{"formula": "1L HfSe2/NbC (100)", "xc": "r²SCAN+rVV10", "unrelaxed work of separation [J/m²]": 0.838, "spacing [Å]": 2.884, "work function of the contact [eV]": 3.732, "change of vacuum level on adding the sheet [eV]": 1.097}
{"formula": "YHf4N6", "sg": "Cmcm", "xc": "DFT-r2SCAN", "interband ε2 (0.5 eV)": 7.4, "interband ε2 (0.75 eV)": 13, "interband ε2 (1 eV)": 12, "interband ε2 (1.25 eV)": 5.8, "interband ε2 (1.5 eV)": 3.6, "interband ε2 (2 eV)": 0.76}
{"formula": "Ba6BiSb2As", "sg": "P21/c", "xc": "r²SCAN+rVV10", "electrons per atom (filled shells, Ba 5p)": 6.0, "band centre from the valence band top (filled shells, Ba 5p) [eV]": -13.32, "electrons per atom (filled shells, Bi 6s)": 1.8, "band centre from the valence band top (filled shells, Bi 6s) [eV]": -9.13, "electrons per atom (filled shells, Bi 6p)": 5.0, "band centre from the valence band top (filled shells, Bi 6p) [eV]": -0.57}
{"formula": "sodium indium gallium iodide NaIn2GaI4", "sg": "P2/m", "case": "+0.75% strain applied along the [001] axis", "xc": "rev-vdW-DF2", "calculated smallest direct gap [eV]": 1.421}
{"formula": "Mg7Si4O14(OH)2", "sg": "C2", "xc": "DFT-PBE", "remark": "in the model cell's axes, which needn't be the real crystal's", "elastic constant C11 [GPa]": 233, "elastic constant C12 [GPa]": 59.0, "elastic constant C13 [GPa]": 78.6, "elastic constant C33 [GPa]": 257, "elastic constant C44 [GPa]": 79.6, "elastic constant C66 [GPa]": 75.3}
{"formula": "LaYNiCu intermetallic", "sg": "Amm2", "case": "(010) surface, 3.8 Å thick", "xc": "DFT-HSE06", "density of states within about 0.2 eV of the Fermi level [states/eV per atom]": 0.712}
{"formula": "GaAl5 intermetallic", "sg": "P-3m1", "case": "neutral aluminum-on-gallium antisite defect, 24-atom simulation cell, Ga-rich chemical potentials", "xc": "TM", "remark": "doubtful: it includes the strain energy of another functional's geometry", "formation energy [eV]": 0.02}
{"formula": "yttrium aluminum germanide Y2AlGe3", "sg": "Pnma", "case": "Al_Ge + Ge_Al antisite pair, charge: 0", "xc": "DFT-r2SCAN", "remark": "ends as another defect, in which an exchanged atom lies far from the site that it was given", "energy to exchange two nearby atoms [eV]": 0.92}
{"formula": "B-divanadium pentoxide", "xc": "r²SCANh", "calculated band gap [eV]": 2.47, "measured": "V2O5 (orthorhombic Pmmn): optical gap = 2.11 eV (powder, 300 K, UV-vis diffuse reflectance)"}
{"formula": "Ru5GaAl6", "sg": "Immm", "xc": "DFT-r2SCAN", "electrons per atom (filled shells, Al 3p)": 2.0, "band centre from the Fermi level (filled shells, Al 3p) [eV]": -4.30}
{"formula": "CaLa2Mg3 intermetallic", "sg": "P4/mmm", "xc": "DFT-r2SCAN", "volume [Å³/atom]": 31.6}
{"formula": "Fm-3m Na2Te (111) on P21/m TiS3 (001)", "xc": "r²SCAN+rVV10", "work of separation [J/m²]": 0.31, "shortest distance across [Å]": 2.87, "interface dipole [eV]": -1.12}